Computed values

crystal; symmetry; system; functional; remark; result; measured
MnAsS; Pmn2₁, #31; -; r2SCAN; -; "plasma frequency ω_p 2.50 eV; root mean square (RMS) electron velocity on the Fermi surface 3.78 ×10⁵ m/s; ρλ 32.6 ×10⁻¹⁶ Ω m²; ω_p,min 1.97 eV; largest intraband plasma frequency 2.85 eV; best-axis ρλ 25.4 ×10⁻¹⁶ Ω m²"; -
WKCsF₆; P3̄1c, #163; -; HSE06; -; computed band gap E_g 2.10 eV; -
Bi₂RbCs₂Br₉; P321, #150; -; r²SCAN+rVV10; -; formation enthalpy -1.40 eV per atom; -
Pt₁₀LaCa; Pmmm, #47; -; r2SCAN; -; "R at λ = 450 nm 59 %; R at λ = 550 nm 64 %; R at λ = 633 nm 65 %; R at λ = 650 nm 65 %"; -
Be₂K₂Si₃O₉; P2₁/c, #14; -; r2SCAN; -; "closest Be–O contact distance 1.58 Å; closest Si–O contact distance 1.59 Å; closest K–O contact distance 2.70 Å"; -
osmium disilicide (OsSi₂); C2/m, #12; -; r2SCAN; -; computed band gap E_g 0.00 eV; OsSi2 (Cmce): band gap 1.4 eV (thermal activation of high-temperature resistivity)
Hf4SnSi; P4/mcc; -; r2SCAN; -; absorptive part ε_2 of the interband dielectric function averaged from 800 to 2500 nm 27; -
K₃SH; Pm3̄m, #221; -; WC; -; electron effective mass m* 0.48 m_0; -
Al₃RhLa₂; R3̄m, #166; -; r2SCAN; -; "partial DOS of La 5d states at E_F per eV and La atom 0.57; partial DOS of La 4f states at E_F per eV and La atom 0.076; partial DOS of Rh 4d states at E_F per eV and Rh atom 0.56; partial DOS of Al 3p states at E_F per eV and Al atom 0.21"; -
Li₄K₂SbAs; Pmm2, #25; -; r2SCAN; -; longest K–X distance (X = first-shell neighbor) 3.763 Å; -
TiLi₂Cs₂Te₄; C222, #21; -; r²SCAN+rVV10; -; "rate of change of the band gap with pressure -93.5 meV/GPa; computed band gap volume deformation potential 1.52 eV; computed derivative of the smallest direct gap with respect to ln V 1.21 eV; bulk modulus 16.2 GPa"; -
AgBa₂; I4/mcm, #140; at the lattice parameters of Ca₂Ag; PBEsol; without LO-TO splitting; ω_max(Γ) 134 cm^-1; -
Al₂Ga₃Hf; Cmmm, #65; -; r2SCAN; -; "ε″ (interband, 0.5 eV) 118; ε″ (interband, 0.75 eV) 81; ε″ (interband, 1 eV) 61; ε″ (interband, 1.25 eV) 54; ε″ (interband, 1.5 eV) 41; ε″ (interband, 2 eV) 28"; -
BaCl4; P-1; -; r²SCAN+rVV10; -; "hole mass m_h at 7° off the b-axis 1.4 m_0; effective mass of holes in a direction inclined at 22° to [101̄] 2.6 m_0; effective mass of holes in a direction inclined at 28° to [111] 12 m_0"; -
hexagonal CaP(101̄0)/rhombohedral TlSbTe₂(0001); -; -; r²SCAN+rVV10; -; "ideal work of separation 0.74 J m-2; minimum atom–atom distance between film and substrate 2.91 Å; dipole potential step across the interface -0.45 eV"; -
Zn₄Se₃S; P4̄3m, #215; temperature: 600, bands: hse06, doping: 19; Boltzmann transport at a constant relaxation time (r²SCAN's bands fitted to HSE06's, with spin-orbit coupling); -; "CRTA Seebeck coefficient α at n_h = 10¹⁹ cm⁻³ and T = 600 K 409 μV K⁻¹; hole conductivity effective mass at 600 K and a carrier concentration of 10¹⁹ cm⁻³ 0.75 m_0; Fermi surface complexity factor at a hole concentration of 10¹⁹ cm⁻³ and 600 K 2.0; (S²σ)_max for hole doping (CRTA, τ = 10 fs, T = 600 K) 26.9 μW/(cm K²); doping-optimized p-type power factor along the most favorable axis at 600 K for a 10 fs scattering time 26.9 μW/(cm K²); ratio of the maximum p-type power factor along the best axis to the worst-axis power factor at the same carrier concentration and 600 K 1.0"; -
BiSn₂Cu₃; P6₃/mmc, #194; (101̄0) facet, 10.9 Å thick; r2SCAN; -; surface energy γ 0.62 J m-2; -
Fr2NaVCl6; Fm-3m; -; r²SCAN+U+rVV10; -; net magnetization 0.20 Bohr magnetons per atom; -
Pd₃Ni₂O₈; C2/m, #12; -; r²SCAN+U; -; "E_above_hull 35 meV atom⁻¹; D_calc 6.59 g/cm3"; -
PtCs₂C₂; P3̄m1, #164; C-site P (PC); DD-RSH-CAM; -; "charge-state transition level (+/0) referenced to the VBM 1.46 eV; charge-state transition level (+/0) under the CBM 1.09 eV; charge-state transition level (0/-) referenced to the VBM 2.34 eV; charge-state transition level (0/-) under the CBM 0.21 eV"; -
Nb₄CrS₈; P6₃/mmc, #194; -; r2SCAN; -; "rms vibrational amplitude of chromium along a single axis at T = 298 K 0.068 Å; rms vibrational amplitude of niobium along a single axis at T = 298 K 0.061 Å; rms vibrational amplitude of sulfur along a single axis at T = 298 K 0.070 Å"; -
a-Ba₀.₆Ti₀.₄O₁.₂N₀.₁₃/GaN; -; -; dielectric-dependent PBE0; a learned potential made the glass; computed gate dielectric bandgap 4.885 eV; -
Hf₃Mn₂S₈; C2/m, #12; -; r2SCAN; without LO-TO splitting; ω_max(Γ) 376 cm^-1; -
GaRh₃CaGe; P6̄m2, #187; -; r2SCAN; -; "wavelength at the reflectance minimum 650 nm; reflectance at the dip minimum 64 %"; -
Al₃In₂As₄Sb; R3m, #160; -; HSE06; doubtful: it includes the strain energy of another functional's geometry; formation enthalpy -0.44 eV per atom; -
SnLa₈Ge₅; I4̄, #82; -; r2SCAN; -; bulk modulus B_0 50 GPa; -
Sr2MnN3; P-1; -; r2SCAN; -; "square root of the a-axis mean-square displacement of N at 298 K 0.102 Å; √⟨u_b²⟩ of N at 298 K 0.092 Å; N c-axis RMS displacement at 298 K 0.085 Å"; -
titanium tribromide (TiBr₃); P1̄, #2; -; r²SCAN+U+rVV10; -; Ti magnetic moment 0.89 Bohr magnetons; -
SiAsSe3; R-3; -; HSE06 + SOC; -; S (undoped, 900 K) 38 μV K⁻¹; -
CoV₅; Cmmm, #65; -; r2SCAN; -; formation enthalpy -0.08 eV per atom; -
V₃Ti₂KO₁₂; R3̄c, #167; -; r2SCAN; -; "3p orbital population per K atom (occupied states) 6.0; mean energy of the filled potassium 3p states measured from the valence band edge -11.22 eV; 3d orbital population per Ti atom (occupied states) 1.9; mean energy of the filled titanium 3d states measured from the valence band edge -3.46 eV; 3d orbital population per V atom (occupied states) 2.9; mean energy of the filled vanadium 3d states measured from the valence band edge -3.37 eV"; -
Ga₂InBSb₃P; Cm, #8; at the lattice parameters of InGa₂BAs₃P; MGGAC; -; density of states within about 0.2 eV of the Fermi energy 0.060 states/eV per atom; -